Computed values

[r2SCAN+rVV10] CrW2Te2Se4 (space group Pc): vibrational entropy at 50 K = 33.3 J/(mol K), vibrational entropy at 100 K = 101.7 J/(mol K), vibrational entropy at 200 K = 219.6 J/(mol K), vibrational entropy at 298 K = 300.6 J/(mol K), vibrational entropy at 600 K = 452.7 J/(mol K), vibrational entropy at 1000 K = 566.1 J/(mol K)
[r2SCAN+rVV10] NaSn₂As₂ (space group R3̄m, rhombohedral): distance to the convex hull = 0.0 meV per atom, energy of cohesion = 3.16 eV per atom, D(E_F) = 0.30 per eV per atom, γ_bare = 3.60 mJ/(mol K²), theoretical density = 5.35 g/cm^3, E_form (SOC) = -0.322 eV per atom [measured: Sommerfeld coefficient = 3.97 mJ/(mol K²) (by relaxation calorimetry, on single crystals)]
[r²SCAN] Mg₂AuGe (space group Pmmn, orthorhombic): distance to the convex hull = 117 meV per atom, energy of cohesion = 3.00 eV per atom, D(E_F) = 0.25 per eV per atom, γ_bare = 2.32 mJ/(mol K²), theoretical density = 7.34 g/cm^3, E_form (SOC) = -0.324 eV per atom
[a learned potential, harmonic, on a structure that the potential relaxed and DFT didn't] YZr₂N₃ (space group P3̄m1, trigonal), element: N: ω_upper/ω_lower of the lowest phonon gap (MLIP, 1 if none) = 1.58, zero-point vibrational energy (ZPVE) from a machine-learning interatomic potential = 63.2 meV per atom, S_vib (298 K, MLIP) = 110.4 J/(mol K), MLIP-predicted mean nitrogen phonon frequency = 478 cm-1, rms displacement of N along one axis at 298 K from a machine-learned potential = 0.061 Å
[r²SCAN] Ba₃Cu₂ (space group P3̄m1, trigonal): distance to the convex hull = 113 meV per atom, energy of cohesion = 2.70 eV per atom, D(E_F) = 0.69 per eV per atom, γ_bare = 8.15 mJ/(mol K²), theoretical density = 4.93 g/cm^3
[r²SCAN] MoAl (space group P4/nmm, tetragonal): distance to the convex hull = 67 meV per atom, energy of cohesion = 4.86 eV per atom, D(E_F) = 0.43 per eV per atom, γ_bare = 2.00 mJ/(mol K²), theoretical density = 6.70 g/cm^3
[r2SCAN+rVV10] SrBiCuSe₃ (space group P2₁/m, monoclinic): vibrational entropy at 50 K = 42.6 J/(mol K), vibrational entropy at 100 K = 111.0 J/(mol K), vibrational entropy at 200 K = 202.8 J/(mol K), vibrational entropy at 298 K = 259.8 J/(mol K), vibrational entropy at 600 K = 363.0 J/(mol K), vibrational entropy at 1000 K = 439.2 J/(mol K)
[PBEsol+DMFT] NbSnS₃Se (space group Pm, monoclinic): linear specific heat coefficient γ = 8.964 mJ/(mol K²)
[r2SCAN+rVV10] amorphous Sb39Ge8Te53 (remark: a learned potential made the glass): vibrational entropy at 300 K = 5.98 k_B per atom, zero-point energy (ZPE) = 17.5 meV per atom
[PBEsol+DMFT] SrMg₂Rh (space group Cmcm, orthorhombic): linear specific heat coefficient γ = 5.560 mJ/(mol K²)
[r²SCAN] CaMg₂AgAu₄ (space group R3̄m, rhombohedral): distance to the convex hull = 91 meV per atom, energy of cohesion = 3.26 eV per atom, D(E_F) = 0.31 per eV per atom, γ_bare = 5.92 mJ/(mol K²), theoretical density = 10.35 g/cm^3, E_form (SOC) = -0.500 eV per atom
[r2SCAN+U] ErFeO₃ (space group Pnma, orthorhombic): heat capacity C_v at 50 K = 15.5 J/(mol K), heat capacity C_v at 100 K = 39.5 J/(mol K), heat capacity C_v at 200 K = 78.5 J/(mol K), heat capacity C_v at 298 K = 98.5 J/(mol K), heat capacity C_v at 600 K = 117.0 J/(mol K), heat capacity C_v at 1000 K = 122.0 J/(mol K)
[r2SCAN, harmonic, at constant volume] La3RuSn2 (space group Pnma): constant-volume heat capacity at 298 K (r2SCAN, harmonic approximation) = 146.4 J/(mol K)
[r²SCAN] Sr₃Pt₄Ga₂ (space group C2/m, monoclinic): distance to the convex hull = 46 meV per atom, energy of cohesion = 4.65 eV per atom, D(E_F) = 0.34 per eV per atom, γ_bare = 7.29 mJ/(mol K²), theoretical density = 9.64 g/cm^3, E_form (SOC) = -0.855 eV per atom
[r²SCAN] CaLaCu₂ (space group Fm3̄m, cubic): distance to the convex hull = 50 meV per atom, energy of cohesion = 3.55 eV per atom, D(E_F) = 0.71 per eV per atom, γ_bare = 6.68 mJ/(mol K²), theoretical density = 5.52 g/cm^3
[PBEsol+DMFT] WNi₄ (space group C2/m, monoclinic): linear specific heat coefficient γ = 51.50 mJ/(mol K²)